DFT results

LDA run on trigonal ordered In0.5Al0.5N (No. 156), +1% (10-10) biaxial strain finished: atomic volume = 13 Å³ per atom
LDA run on monoclinic Cu3Al2GaO6 (No. 12) finished: effective mass of electrons = 0.66 m₀
PBE run on cubic ZrAu2Zn (No. 225) finished: net magnetization = 0.0 μB/atom
r2SCAN+rVV10 run on CsCl-type osmium monosilicide finished: bulk elastic modulus = 325 GPa
PBE run on simple hexagonal phosphorus finished: ρ = 3.48 g/cc, energy relative to competing phases = 471 meV/atom, crystal binding energy relative to isolated atoms = 3.04 eV atom⁻¹, total density of states (TDOS) at EF = 0.42 per eV per atom; vs observed: P (phase not stated): cohesive energy = 315 kJ/mol (atomisation enthalpy); P (white (cubic), I-43m): density = 1.82 g/cm³
r2SCAN run on rhombohedral ScMoC2 (No. 166) finished: min ω_opt(Γ) = 120 cm-1, highest Γ-point phonon frequency without LO–TO splitting = 721 cm-1
r2SCAN+rVV10 run on Cu3I2Cl (Pnma), (001) surface finished: CO adsorption energy with the functional used in this calculation = -0.75 eV
MACE-MPA-0 (machine-learned potential) run on monoclinic Co3Ni2Si10 (No. 12) finished: atomic volume = 13 Å³ per atom
r2SCAN+rVV10 run on monoclinic AcICl3 (No. 11) finished: ρ = 4.72 g/cc, crystal binding energy relative to isolated atoms = 4.16 eV atom⁻¹
r2SCAN+rVV10 run on hexagonal BaPdTe (No. 187) finished: atomic volume = 29 Å³ per atom
r2SCAN+U run on orthorhombic AgCr2O7 (No. 63) finished: ρ = 3.12 g/cc, energy relative to competing phases = 54 meV/atom
r2SCAN run on hexagonal dicalcium silicate (Ca2SiO4) (No. 186) finished: atomic volume = 14 Å³ per atom; vs observed: Ca2SiO4 (P21/c): volume = 12.32 Å³/atom (diffraction)